Calculated properties

Calculations on the 193Ir Mössbauer spectrum of Ca2GeIr2Si (P4mm) with r2SCAN yield a δ(Ir) relative to metallic Ir of -0.21 mm/s.
Calculations on SrBe2P2 (I4/mmm) with PBEsol yield a frequency of the lowest Γ-point optical mode (negative values denote imaginary frequencies) of 112.3 1/cm.
With r2SCAN, we obtain for Ba2Y2Zn8O13 (barium yttrium zinc oxide) (Cm) an effective mass of holes in the b direction of 1.2 m0, a m_h* (∥ a) of 2.2 m0 and a hole effective mass along c of 21 m0.
Calculations on Ti3NbC4 (titanium niobium carbide) (R-3m) with r2SCAN yield a phonon contribution to the basal-plane electrical resistivity at 300 K of 22.80 micro-ohm cm, a ρ_ph(300 K) along c of 19.15 micro-ohm cm, an electron-phonon coupling constant λ of 0.473 and an electronic mean free path ℓ at 300 K of 6.698 nm.
Calculations on Y2FePuO8 (Cmmm) with r2SCAN+U shifted to the HSE06 gap yield a computed onset energy in excess of the band gap E_g of 0.00 eV, an energy at which direct absorption first reaches 10 per micrometre of 2.75 eV, a direct absorption coefficient at 589 nm of 0.00 per μm and an ideal solar cell efficiency for a 0.5 μm thick absorber with direct absorption only of 8.4 %.
Calculations on Cs4TlNp3O12 (cesium thallium neptunium oxide) (Im-3m) with r2SCAN yield an electron DOS mass m_de of 19 m0, a N_c at 300 K of 2.2e+21 cm⁻³, an E(next same-spin CB) − E(lowest CB) of 0.42 eV, a m*_DOS,h of 23 m0, a N_V (300 K) of 2.7e+21 cm⁻³ and a valence-band separation E_v1 − E_v2 within the VBM spin channel of 0.31 eV.
With r2SCAN+SOC, we obtain for Zr2NiPt9 intermetallic (P4/mmm) a magnetocrystalline anisotropy K of 0.11 MJ/m³ and a MAE of 0.13 meV per magnetic atom.
With PBEsol, we obtain for B2 ScCu (Pm-3m) an atomic volume of 16.6 A^3/atom. Measurements on it find a volume of 17.26 Å³/atom (diffraction).
Calculations on SrLaPt intermetallic (Pmmn) with r2SCAN+rVV10 yield an unscreened Drude plasma frequency ħω_p of 3.23 eV, a minimum Drude plasma frequency over polarization directions of 2.58 eV, a lowest bulk plasmon energy of 10.70 eV, a LSPR quality factor −ε′/ε″ (λ = 633 nm) of 0.60, a solar absorptivity of the opaque material of 42 % and a luminous transmittance T_lum for a 10 nm thin film of 48 %.
With BEEF-vdW, we obtain for KLaSe2 (P63/mmc) a bulk elastic modulus of 31 GPa.
Calculations on OSi3Y (P-3m1) with r2SCAN yield a formation energy of -1.40 eV per atom.
With r2SCAN, we obtain for the 193Ir Mössbauer spectrum of Y3Mg7Ir4 (C2/m) a ⟨δ⟩ relative to Ir metal of 1.78 mm/s.
Calculations on Sr2AgAu3Al4 intermetallic (P-4m2) with r2SCAN yield a Sr 4d projected DOS at the Fermi level (states/eV per Sr atom) of 0.58, an Ag 4d projected DOS at the Fermi level (states/eV per Ag atom) of 0.067, an Au 5d projected DOS at the Fermi level (states/eV per Au atom) of 0.092 and an Al 3p projected DOS at the Fermi level (states/eV per Al atom) of 0.58.
With r2SCAN, we obtain for AsErSe (Pnma) (at 300 K) (remark: metallic, and in good metals electrons carry most of the heat; the lattice part leaves out scattering by electrons, so may be too high) a lattice component of thermal conductivity (κ_l) of 5.6 W/mK, a κ_L (isotopically pure) of 5.8 W/mK, a lattice thermal conductivity at a crystallite size of 100 nm of 4.4 W/mK, a lattice thermal diffusivity (D_lat) of 3.1 mm²/s, a constant-volume heat capacity of 1.83 MJ/(m³ K) and a heat-capacity-weighted phonon–phonon linewidth in per cent of frequency of 0.78.
With r2SCAN, we obtain for AgSSe (R3m) a silver 4d occupation number per atom of 9.7, an occupied Ag 4d band center relative to the Fermi level of -4.21 eV, a selenium 4p occupation number per atom of 4.3, an occupied Se 4p band center relative to the Fermi level of -3.55 eV, a sulfur 3p occupation number per atom of 4.5 and an occupied S 3p band center relative to the Fermi level of -3.87 eV.
With r2SCAN, we obtain for Sr8AgZn2 intermetallic (Cm) a magnetization M of 0.03 μB/atom.